compound, symmetry, case, theory, remark, highest-frequency Γ mode without LO–TO splitting [cm-1], experiment
hexagonal Ag₂PSbSr₂, P6̄m2, -, r2SCAN+rVV10, without LO-TO splitting, 196, -
tetragonal C₂CrTa, P4/mmm, -, MACE-MPA-0 (machine-learned potential), without LO-TO splitting, 507, -
cubic Co₄NbTi, F4̄3m, -, MACE-MPA-0 (machine-learned potential), without LO-TO splitting, 345, -
CdZn4O5, I4/mmm, -, MACE-MPA-0 (machine-learned potential), without LO-TO splitting, 494, -
orthorhombic Nb₂PdSi₂, Immm, [100] axis strained uniaxially by +0.75%, r²SCAN, without LO-TO splitting, 484, -
3R-copper indium oxide, -, [112̄0] axis strained uniaxially by -0.75%, r²SCAN, without LO-TO splitting, 672, "unstrained CuInO2 (3-layer polytype, R-3m): highest zone-centre phonon = 678 cm⁻¹ (powder, Raman)"
LiBeP, P63/mmc, -, GGA-PBEsol, without LO-TO splitting, 696, -
tetragonal AsIn₄PSb₂, P4̄m2, -, SevenNet-l3i5 (machine-learned potential), without LO-TO splitting, 300, -
trigonal HfSSe, P3m1, "(0001) biaxial strain, ε = +2%", rVV10, without LO-TO splitting, 296, -
orthorhombic BaMg₂Se₃, Immm, -, r2SCAN+rVV10, without LO-TO splitting, 288, -
tetragonal As₂CoLuNi, P4/nmm, -, MACE-MPA-0 (machine-learned potential), without LO-TO splitting, 279, -
monoclinic Al₃GaN₄, C2/m, "(001) biaxial strain, ε = -1%", r²SCAN, without LO-TO splitting, 765, -
Cs2PbF6, P-3m1, -, GGA-PBEsol, without LO-TO splitting, 483, -
cubic AgBiLiNa, F4̄3m, -, GGA-PBEsol, without LO-TO splitting, 245, -
monoclinic As₄GaIn₃, P2/m, under 6 GPa, r²SCAN, without LO-TO splitting, 221, -
tetragonal AgAu₄Ba₂Bi₃, P4̄m2, -, r²SCAN, without LO-TO splitting, 123, -
tetragonal C₆Ta₂V₃W, P4mm, -, GGA-PBEsol, without LO-TO splitting, 761, -
tetragonal HgSe₂Zn, I4̄2d, under 4.5 GPa, MACE-MPA-0 (machine-learned potential), without LO-TO splitting, 230, -
hexagonal B₄WY, P6/mmm, -, GGA-PBEsol, without LO-TO splitting, 757, -
orthorhombic scandium tantalate (ScTaO₄), Cmmm, -, r²SCAN, without LO-TO splitting, 826, -
chalcopyrite silver aluminum selenide, -, -, GGA-PBEsol, without LO-TO splitting, 352, -
weberite-type Ag₂F₇FeZn, -, -, r2SCAN+U, without LO-TO splitting, 572, -
cubic Co₂Pu, Fd3̄m, -, MACE-MPA-0 (machine-learned potential), without LO-TO splitting, 244, -
cubic Ba₂O₆SnZr, Fm3̄m, under 4 GPa, r²SCAN, without LO-TO splitting, 808, -
CoPd7, Fm-3m, -, HSE, without LO-TO splitting, 236, -
monoclinic GeO₈SrV₂, C2/m, -, GGA-PBEsol, without LO-TO splitting, 959, -
tetragonal aluminum antimonide (AlSb), P4₂/mnm, -, HSE, without LO-TO splitting, 336, AlSb (F-43m): highest zone-centre phonon = 319 cm⁻¹ (infrared reststrahlen reflectivity)
monoclinic HfO₆Sr₂Zr, P2₁/c, -, SevenNet-0 (machine-learned potential), without LO-TO splitting, 765, -
rhombohedral Pb₂STe₄Zn₃, R3m, -, PET-OMAD-S+D3(BJ) (machine-learned potential), without LO-TO splitting, 272, -
tetragonal Br₄MnRb₂, I4/mmm, -, r2SCAN+U+rVV10, without LO-TO splitting, 185, -
rhombohedral Cl₆CsNaSn₂, R3, -, PET-MAD-S 1.6 (machine-learned potential), without LO-TO splitting, 276, -
trigonal Cu₂Ga₂MgZn, P3̄m1, -, PET-MAD-S 1.6 (machine-learned potential), without LO-TO splitting, 253, -